First-principles data

Pt3AuB (P-62m, hexagonal) by DFT (r2SCAN) => magnetic moment per atom 0.0 Bohr magnetons per atom
SiH2 (Cmcm, orthorhombic) by r²SCAN+rVV10 => volumetric mass density 1.29 g/cc, ΔE vs. competing phases 34 meV/atom, cohesive energy per atom 3.13 eV atom⁻¹
HfW5N6 (P-31m, trigonal), (10-10)-oriented surface, 13.0 Å film by DFT (r2SCAN) (remark: doubtful: it includes the strain energy of another functional's geometry) => E_surf 2.5 J/m^2
Ba2Zn3I (R-3m, rhombohedral) by r²SCAN+rVV10 => volumetric mass density 5.01 g/cc, ΔE vs. competing phases 78 meV/atom, cohesive energy per atom 2.48 eV atom⁻¹, N(E_F) 0.65 per eV per atom
KAlAs2 (Fmmm) by r²SCAN+rVV10 => magnetic moment per atom 0.0 Bohr magnetons per atom
ZnPdPt2O6 (Cmmm, orthorhombic) by PBEsol, quasi-harmonic to first order => direction-averaged linear CTE at 300 K from PBEsol 6.1 10⁻⁶/K, PBEsol mean coefficient of linear thermal expansion (CLTE) between 300 and 1000 K 7.6 10⁻⁶/K, average Grüneisen parameter at 300 K (PBEsol) 1.40
Rh2Al9 (P21/c) by DFT (r2SCAN) => volumetric mass density 4.25 g/cc, ΔE vs. competing phases -5 meV/atom, cohesive energy per atom 4.45 eV atom⁻¹, N(E_F) 0.20 per eV per atom
KOH·2H2O (Pmc21) by r²SCAN+rVV10 => volume per atom 9 A^3/atom
RbH (Fm-3m, cubic), on the lattice of KH by HSE06@PBE => calculated band gap 3.7 eV
RuPtAl2 (P4/mmm, tetragonal) by DFT (r2SCAN) => volume per atom 14 A^3/atom
AgBr (F-43m) by DFT (LDA) => calculated band gap 0.8 eV; vs experimental value: AgBr (Fm-3m): band gap 2.5 eV (powder, UV-vis diffuse reflectance)
MgAl2Se4 (R-3m, rhombohedral) by AMSET (r²SCAN's bands fitted to HSE06's, with spin-orbit coupling) => AMSET thermopower at 300 K for 10¹⁹ cm⁻³ hole doping 301 uV/K, hole POP scattering rate at 300 K (undoped crystal) 55.3 per ps
2H-CdI2 (P-3m1, trigonal) by G0W0@r²SCAN => calculated QP gap at the G0W0 level 3.89 eV; vs experimental value: band gap 3.48 eV (an indirect gap, at 77 K, by optical absorption, on a single crystal)
MgZn2O3 (I-4m2, tetragonal), +3% uniaxial strain along [001] by RPBE+D3 => harmonic mean of the directional hole effective masses 0.710 m0
Ba2CdIn (Fm-3m, cubic) by DFT (LDA) => magnetic moment per atom 0.0 Bohr magnetons per atom
VTeSe, sheet, two layers, parallel, Se over a hollow by PBE+D3(BJ) (remark: doubtful) => N(E) within ~0.2 eV of E_F 0.366 states/eV per atom, DOS spin polarization near E_F -22.61 %
Mg8Si3Ge (Pm-3m, cubic) by DFT (PBEsol) => volumetric mass density 2.298 g/cc, mean distance to the closest neighbouring atom 2.740 Å, lattice parameter a 6.332 Å, average distance from Si to its 8 nearest neighbors 2.740 Å, average distance from Ge to its 8 nearest neighbors 2.749 Å
A15 V3Pt (Pm-3n, cubic) by LAK (remark: doubtful: it includes the strain energy of another functional's geometry) => heat of formation -0.5 eV atom⁻¹
As2Te3 (P-3m1, trigonal) by rev-vdW-DF2 => volume per atom 29 A^3/atom; vs experimental value: As2Te3 (C2/m): volume 28.35 Å³/atom (300 K, diffraction)
InGaSSe (R3m, rhombohedral), sheet, 1 layer by PBE+D3(BJ) => cleavage energy E_cl 0.3 J/m^2
KAuTe (Cmcm, orthorhombic) by r²SCAN+rVV10 => volume per atom 34 A^3/atom; vs experimental value: KAuTe (P63/mmc): volume 30.36 Å³/atom (diffraction)
half-Heusler ZrNiGe (F-43m) by DFT (PBEsol) => bulk modulus K 152 GPa
KVO3 (Pbcm, orthorhombic) by GW (G0W0@HSE06) => calculated band gap 5.9 eV; vs experimental value: band gap 3.1 eV (powder, 295 K, diffuse reflectance)
zinc-blende SiC, +2% uniaxial strain along [110] by rSCAN => harmonic mean of the directional hole effective masses 0.463 m0; vs experimental value: unstrained SiC (3C, F-43m): hole mass 0.45 m_e